| compound | symmetry | case | functional | remark | result | measured |
|---|---|---|---|---|---|---|
| TiAu6In2 | C2/m | - | r²SCAN | - | L* value 84; CIELAB a* -1; CIE b* 5; C*ab 5 | - |
| TlCo3S5 | P21/m | - | r2SCAN+rVV10 | - | computed energy band gap 0.29 eV | - |
| In3Hf/a-ZrO2 interface | - | - | r2SCAN with HSE06 band edges | a learned potential made the glass; doubtful | ΦBp 3.95 eV | - |
| ThSi2-type YSi2 | I41/amd | Zr substituting for Y, 1 in 10 | AM05 | - | density of states N(E) averaged over approximately EF ± 0.4 eV 0.442 states/eV per atom | - |
| Mg6TiO8 | Fm-3m | interstitial O | HSE06 | - | transition level ε(-/0) measured from the VBM 4.36 eV; transition level ε(-/0) measured down from the CBM 1.11 eV; transition level ε(2-/-) measured from the VBM 4.80 eV; transition level ε(2-/-) measured down from the CBM 0.67 eV | - |
| CsHoZnTe3 | Cmcm, no. 63 | calculated at 300 K | r2SCAN+rVV10 | - | κph ∥ a 1.9 W m⁻¹ K⁻¹; phonon thermal conductivity along b 0.47 W m⁻¹ K⁻¹; lattice thermal conductivity along [001] 1.1 W m⁻¹ K⁻¹ | - |
| Pt5PbSi | P4/mmm, no. 123 | - | r2SCAN + spin-orbit coupling | The undoped crystal's own electrons and holes change the coefficient by 10 μV/K or more up to 10²¹ per cm³ at 300 K, up to 10²¹ at 600 K and up to 10²¹ at 900 K, and the second set's often at heavier doping and lower temperature too. Those values, of which some even have their sign reversed, hang on the overlap, and on giving electrons and holes the same relaxation time. HSE06 gives these bands no gap | intrinsic conductivity normalised by the relaxation time τ at 300 K 130 ×10¹⁸ per Ω m s; intrinsic conductivity normalised by the relaxation time τ at 600 K 130 ×10¹⁸ per Ω m s; intrinsic conductivity normalised by the relaxation time τ at 900 K 130 ×10¹⁸ per Ω m s | - |
| C21H15FO | C2, no. 5 | - | r2SCAN+rVV10 | - | Vzz at the O nucleus -17.1 ×10²¹ V/m²; EFG asymmetry parameter η at the O site 0.88; magnitude of e²qQ/h at the O site 10.6 MHz; highest-frequency O NQR line 2.85 MHz; Vzz at the F nucleus 27.2 ×10²¹ V/m²; EFG asymmetry parameter η at the F site 0.18 | - |
| MnSnSe4 | P2/m, no. 10 | - | PBEsol+DMFT | - | largest persistent d-electron local moment in the paramagnet 3.226 μ_B; max. d-shell μ_inst 3.449 μ_B | - |
| A15 V3Sn | - | ε_[111] = -2.4%, uniaxial | BEEF-vdW | - | mean atomic volume 15.3 Å3/atom | unstrained V3Sn (Pm-3n): volume 15.39 Å³/atom (diffraction) |
| Cu2Ga2TeSe3 | C2, no. 5 | holes | HSE06 + spin-orbit coupling | - | thermopower at 600 K for a doping level of 1e+18 cm⁻³ 585 uV/K; thermopower at 600 K for a doping level of 1e+19 cm⁻³ 389 uV/K; thermopower at 600 K for a doping level of 1e+20 cm⁻³ 210 uV/K; thermopower at 600 K for a doping level of 1e+21 cm⁻³ 91 uV/K | - |
| Fe8Ga2Ge | C2/m, no. 12 | (112) surface plane | r²SCAN | - | E_vac − EF 4.66 eV | - |
| MoSn2 | I4/mcm, no. 140 | neutral missing Mo atom, periodic cell with 24 atoms | r²SCAN | - | density of states N(E) averaged over approximately EF ± 0.4 eV 0.554 states/eV per atom | - |
| BiAuO3 | Pnma, no. 62 | missing O atom, on the 8d position, fractional coordinates 0.12, 0.55, 0.69 | HSE06 | further charges may be stable | transition level ε(0/+) measured from the VBM 0.87 eV; transition level ε(0/+) measured down from the CBM 1.15 eV | - |
| Rb3TiBr6 | P21/c | - | r2SCAN+U+rVV10 | - | hole effective mass along the b axis 11 m₀ | - |
| a-Ta0.7Al0.13Si0.09Sc0.08O2.25 | - | - | r2SCAN with HSE06's shift | a learned potential made the glass | computed Eg (Tauc) 4.789 eV; index of refraction at 633 nm 1.984 | - |